Simulation summary

We ran GW (G₀W₀@PBEsol) on InAlP2 (space group P-4m2, no. 115) and found that its calculated smallest direct gap is 2.391 eV. Experimentally, Al0.5In0.5P (alloy, F-43m) has a smallest direct gap of 2.61 eV (film, 6e+17 carriers per cm³, p-type cladding layer in laser structure, photoreflectance). We ran HSE06@PBE on InGa2AlS6 (space group R3, no. 146) and found that its calculated smallest direct gap is 2.318 eV. When SnSi5 (space group I-4m2) is calculated with HSE06@PBE, the calculated smallest direct gap is 0.845 eV. When an ultrathin sheet of WSeTe (two monolayers in the same orientation, tellurium above selenium) is calculated with rev-vdW-DF2, the calculated smallest direct gap is 0.844 eV. When antifluorite lithium sulphide ((111)-plane biaxial strain: -1.2%) is calculated with HSE06@PBE, the calculated smallest direct gap is 5.478 eV. We ran GW (G₀W₀@PBE) on perovskite potassium trifluorozincate (space group Pm-3m, no. 221) and found that its calculated smallest direct gap is 9.154 eV. When BaS3 (barium trisulfide) (space group P-421m, no. 113) ((110)-plane biaxial strain: -1%) is calculated with mBJ, the calculated smallest direct gap is 2.246 eV. Experiment gives BaS3 (P-421m) an optical gap of 2.6 eV (give or take 0.1, at room temperature, from a Tauc plot of transmittance, on a polycrystalline film). When MgO (magnesia) (-0.8% strain applied along the [001] axis) is calculated with HSE06@PBE, the calculated smallest direct gap is 6.551 eV. Experiment gives unstrained MgO (Fm-3m) a band gap of 7.77 eV (reflectance). We ran DFT (LDA) on the (001) surface of iron pyrite (FeS2) (film 7.9 angstroms in thickness) (remark: doubtful) and found that its calculated smallest direct gap is 0.521 eV. When CdZnS2 (space group P3m1, no. 156) (+2% strain applied along the [0001] axis) is calculated with GW (G₀W₀@PBE), the calculated smallest direct gap is 2.294 eV. When a sheet of InGaSeTe is calculated with DFT-PBEsol, the calculated smallest direct gap is 1.755 eV. When LaYAl2O6 (space group I-42m, no. 121) ((100)-plane biaxial strain: +2%) is calculated with DFT-PBE, the calculated smallest direct gap is 3.500 eV. When cuprite copper(I) oxide (at p = 15 GPa) is calculated with DFT-PBEsol (remark: doubtful), the calculated smallest direct gap is 0.767 eV. When Cu2O (cuprite, Pn-3m) at ambient pressure is measured, the band gap is 2.17 eV. We ran DFT-PBEsol on the (110) surface of LiSi2N3 (space group Cmc21, no. 36) (film 4.6 angstroms in thickness) and found that its calculated smallest direct gap is 3.448 eV. When InAl2P2Sb (space group I-4m2, no. 119) is calculated with RPBE, the calculated smallest direct gap is 0.900 eV. We ran HSE06@PBE on GaAlN2 (space group R-3m, no. 166) and found that its calculated smallest direct gap is 4.182 eV. We ran DFT-PBEsol on GaAlO3 (space group R3m) (-0.8% biaxial strain in the (11-20) plane) and found that its calculated smallest direct gap is 3.000 eV. As measured, GaAlO3 (alloy, R-3c) has a band gap of 6.45 eV (film, XPS energy-loss onset). We ran HSE06@PBE on ringwoodite (magnesium orthosilicate) (+0.8% strain applied along the [001] axis) and found that its calculated smallest direct gap is 6.893 eV. When unstrained Mg2SiO4 (forsterite, Pnma) is measured, the band gap is 8.7 eV (300 K, normal-incidence specular reflectance). When CdS (space group P63mc) is calculated with DFT-HSE06, the calculated smallest direct gap is 2.168 eV. Experimentally, CdS (sphalerite, F-43m) has a band gap of 2.42 eV (298 K). When monteponite (cadmium(II) oxide) (at p = 8 GPa) is calculated with DFT-r2SCAN (remark: doubtful: the gap is so narrow that the bands may be crossed or inverted), the calculated smallest direct gap is 1.631 eV. Experimentally, CdO (cubic, Fm-3m) at ambient pressure has a smallest direct gap of 2.27 eV. When wurtzite AlN (space group P63mc) (-1% biaxial strain in the (0001) plane) is calculated with HSE06@PBE, the calculated smallest direct gap is 5.747 eV. Experimentally, unstrained AlN (P63mc) has a band gap of 6.1 eV. We ran DFT-HSE06 on ZrPtGe (space group F-43m, no. 216) and found that its calculated smallest direct gap is 2.538 eV. We ran HSE06@PBE on YAlN2 (space group P3m1, no. 156) (at p = 3 GPa) and found that its calculated smallest direct gap is 3.729 eV. We ran HSE06@PBE on K4ZnP2 (space group R-3m, no. 166) ((0001)-plane biaxial strain: +0.5%) and found that its calculated smallest direct gap is 1.621 eV.